DFT results

Ca<sub>3</sub>AlSi<sub>3</sub> (C2/m)
functional: DFT (r2SCAN)
ΔH<sub>f</sub>: -0.51 eV atom⁻¹

In<sub>2</sub>GaAlP<sub>4</sub> (Pm)
functional: LAK
ΔH<sub>f</sub>: -0.53 eV atom⁻¹

SrIr<sub>3</sub>Cu<sub>2</sub> (P6/mmm)
functional: DFT (r2SCAN)
ΔH<sub>f</sub>: -0.13 eV atom⁻¹

Ca2SnTe3 (P-3m1)
functional: DFT (r2SCAN)
ΔH<sub>f</sub>: -1.34 eV atom⁻¹

InNiO<sub>3</sub> (R3c)
functional: hybrid DFT (HSE06)
remark: doubtful: it includes the strain energy of another functional's geometry
ΔH<sub>f</sub>: -1.24 eV atom⁻¹

CsCrTe<sub>2</sub> (R3m)
functional: r²SCAN+rVV10
ΔH<sub>f</sub>: -0.80 eV atom⁻¹

BaSr<sub>4</sub>O<sub>5</sub> (R-3m)
functional: r²SCAN+rVV10
ΔH<sub>f</sub>: -2.99 eV atom⁻¹

Fe<sub>2</sub>SiO<sub>4</sub>(PO<sub>4</sub>) (Pmma)
functional: r²SCAN+U
ΔH<sub>f</sub>: -2.10 eV atom⁻¹

CuPdF<sub>6</sub> (P-1)
functional: DFT (r2SCAN)
ΔH<sub>f</sub>: -1.61 eV atom⁻¹

TiBC (P6<sub>3</sub>/mmc)
functional: DFT (PBEsol)
ΔH<sub>f</sub>: -0.60 eV atom⁻¹

CaI<sub>2</sub> (P-3m1)
functional: DFT (PBE)
ΔH<sub>f</sub>: -1.65 eV atom⁻¹
experiment: formation enthalpy -127.8 kcal/mol, or -1.847 eV/atom

Bi<sub>4</sub>GeTe<sub>7</sub> (P-3m1)
functional: r²SCANh
ΔH<sub>f</sub>: -0.22 eV atom⁻¹
experiment: formation enthalpy -231.7 kJ/mol (powder, 298 K, EMF of concentration cells)

Ti4Al3Si (P4/mmm)
functional: DFT (r2SCAN)
ΔH<sub>f</sub>: -0.47 eV atom⁻¹

CePtH (Cmcm)
functional: DFT (r2SCAN)
ΔH<sub>f</sub>: -0.90 eV atom⁻¹

CsInWO<sub>4</sub>BrCl (P-1)
functional: hybrid DFT (HSE06)
ΔH<sub>f</sub>: -1.86 eV atom⁻¹

RuSi (P63/mmc)
functional: hybrid DFT (HSE06)
remark: doubtful: it includes the strain energy of another functional's geometry
ΔH<sub>f</sub>: -0.57 eV atom⁻¹
experiment: RuSi (phase not stated): formation enthalpy -84.5 kJ/mol, or -0.438 eV/atom (298 K)